{"compound": "BaNb2O6", "space_group": "C2221", "system": "holes", "method": "r2SCAN+SOC", "remark": "The holes are so heavy that they may hop rather than move in bands, which the calculation assumes", "peak thermoelectric power factor per relaxation time at 300 K [×10¹⁰ W/(m K² s)]": 7.2, "peak thermoelectric power factor per relaxation time at 600 K [×10¹⁰ W/(m K² s)]": 9.1, "peak thermoelectric power factor per relaxation time at 900 K [×10¹⁰ W/(m K² s)]": 9.9}
{"compound": "CaAuSb", "space_group": "R3m, no. 160", "method": "r2SCAN+rVV10", "σ_abs/V for a small spherical nanoparticle in water at λ = 400–700 nm [μm²/μm³]": 12, "σ_abs/V for a small spherical nanoparticle in water at λ = 700–1350 nm [μm²/μm³]": 3.2}
{"compound": "Ga2Al2AsSb3", "space_group": "Fmm2", "system": "Amm2 order", "method": "PET-OMAD-S (machine-learned potential)", "formation energy [eV atom⁻¹]": -0.2}
{"compound": "RhSbSe", "space_group": "P2₁3, no. 198", "system": "conduction-band electrons", "method": "HSE06+SOC", "max. power factor/τ (Seebeck magnitude ≥ 100 μV/K, T = 300 K) [×10¹⁰ W/(m K² s)]": 19}
{"compound": "TiNb₆Rh", "space_group": "Cmmm, no. 65", "method": "r²SCAN", "unscreened free-carrier plasma energy ħω_p [eV]": 5.24, "smallest principal Drude plasma energy ħω_p [eV]": 4.64, "lowest plasmon energy [eV]": 10.70, "−Re(ε)/Im(ε) at a wavelength of 633 nm": 0.39, "absorptance averaged over the solar spectrum in the opaque limit [%]": 30, "visible light transmittance of a 10 nm film [%]": 16}
{"compound": "KFe5Ti5F36", "space_group": "P2/m", "method": "r2SCAN+U", "remark": "the magnetic order is undecided", "highest magnetic moment on any atom [μ_B]": 4.05, "spontaneous magnetization [T]": 0.08, "E(lowest non-FM order) − E(FM) [meV per magnetic atom]": -41}
{"compound": "Ag2MnSiSe4", "space_group": "I-42m", "method": "r2SCAN+rVV10", "electron mass m* in the basal (ab) plane [mₑ]": 0.24, "electron mass parallel to the c-axis [mₑ]": 0.29}
{"compound": "TmNiSb(110) deposited on BaSrTi₂O₆(100) [perovskite (110)]", "method": "r2SCAN+rVV10 with HSE06 band edges", "remark": "4f levels left out", "valence-band offset (film minus the substrate) [eV]": 3.11, "conduction-band offset (film minus the substrate) [eV]": 0.19}
{"compound": "Ni₃Pt₄", "space_group": "R3, no. 146", "system": "spin-unpolarized", "method": "r²SCAN", "formation energy [eV atom⁻¹]": 0.0}
{"compound": "Sr2LaPaN4", "space_group": "P2/m", "method": "r²SCAN", "effective electron mass at 2° to the a* axis [mₑ]": 0.46, "conduction-band effective mass along b [mₑ]": 0.58, "effective mass mn* for electrons 2° away from the c axis [mₑ]": 0.62}
{"compound": "Cs₂PtBr₂Cl₂", "space_group": "Pmm2, no. 25", "method": "r2SCAN+rVV10", "nearest-neighbour Pt–Cl distance [Å]": 2.33, "nearest-neighbour Pt–Br distance [Å]": 2.44, "nearest-neighbour Cs–Cl distance [Å]": 3.49}
{"compound": "ordered BeGe₀.₅Si₀.₅As₂", "space_group": "I4̄, no. 82", "system": "Fe-on-Ge substitution", "method": "r2SCAN with HSE06 band edges", "number of unpaired electrons (q = 0)": 4, "number of unpaired electrons (q = -1)": 5}
{"compound": "Ca₃AuIn₃Ge₂", "space_group": "P31m, no. 157", "system": "neutral vacancy on the Ge sublattice, 27-site supercell, all Δμ = 0 relative to the elemental phases", "method": "r²SCAN", "defect formation energy [eV]": 1.3}
{"compound": "scheelite-type dysprosium niobate", "method": "r²SCAN", "mean atomic volume [Å^3/atom]": 12}
{"compound": "ordered Mg₀.₅Zn₀.₅Te", "space_group": "P4̄m2, no. 115", "system": "Zn antisite on the Te site", "method": "HSE06", "(+2/+1) double donor level above the valence band [eV]": 1.11, "(+2/+1) double donor level below the conduction band [eV]": 1.43, "(+1/0) donor level above the valence band [eV]": 1.36, "(+1/0) donor level below the conduction band [eV]": 1.18, "(0/−1) acceptor level above the valence band [eV]": 1.91, "(0/−1) acceptor level below the conduction band [eV]": 0.63}
{"compound": "dolerophanite (Cu₂SO₅)", "measured": "volume = 11.94 Å³/atom (diffraction)", "method": "PET-OMat-S (machine-learned potential)", "mean atomic volume [Å^3/atom]": 12}
{"compound": "Tb₂RuB₆", "space_group": "Pbam, no. 55", "method": "r²SCAN", "formation energy [eV atom⁻¹]": -0.7}
{"compound": "CoMn2RuN4", "space_group": "P1", "method": "r²SCAN", "stiffness matrix element C44 [GPa]": 68.2, "stiffness matrix element C55 [GPa]": 67.2, "stiffness matrix element C66 [GPa]": 73.9, "stiffness matrix element C14 [GPa]": 1.8, "stiffness matrix element C15 [GPa]": 4.3, "stiffness matrix element C16 [GPa]": 0.9}
{"compound": "RaAg₄S₃", "space_group": "Cmcm, no. 63", "method": "r²SCAN", "formation energy relative to the convex hull [meV/atom]": 19, "cohesive energy (E_coh) [eV atom⁻¹]": 3.40, "crystallographic density Dx [g/cc]": 6.88, "energy of formation including the spin-orbit interaction [eV atom⁻¹]": -0.669}
{"compound": "Ti₂Pt₃Zn₂", "space_group": "R3̄m, no. 166", "method": "r²SCAN", "ħω_p [eV]": 2.74, "vF,rms [×10⁵ m/s]": 3.10, "resistivity–mean free path product (ρλ) [×10⁻¹⁶ Ω m²]": 22.2, "ħω_p,min [eV]": 2.27, "ħω_p (max) [eV]": 2.95, "ρλ product along the best axis [×10⁻¹⁶ Ω m²]": 19.9}
{"compound": "CsInNpBr₆", "space_group": "P312, no. 149", "method": "r2SCAN+U", "net magnetization [Bohr magnetons per atom]": 0.3}
{"compound": "ordered CsLiPSe₃", "space_group": "C2/m, no. 12", "method": "r2SCAN+rVV10", "EFG Vzz (Cs) [×10²¹ V/m²]": 7.50, "Cs quadrupolar asymmetry parameter ηQ": 0.31, "size of the Cs NMR quadrupolar coupling CQ [MHz]": 0.622, "highest Cs NQR frequency [MHz]": 0.132, "EFG Vzz (Li) [×10²¹ V/m²]": 0.157, "Li quadrupolar asymmetry parameter ηQ": 0.80}
{"compound": "CuAl(SO4)2", "space_group": "C2/m", "method": "HSE06", "theoretical direct band gap [eV]": 5.01, "theoretical E_gap with SO coupling [eV]": 4.82}
{"compound": "Nb₂PtAl₃", "space_group": "Cmmm, no. 65", "system": "(001)-plane biaxial strain: -1%", "method": "PET-OMAD-S (machine-learned potential)", "lowest zone-center optical phonon frequency (negative if imaginary) [1/cm]": 91.01}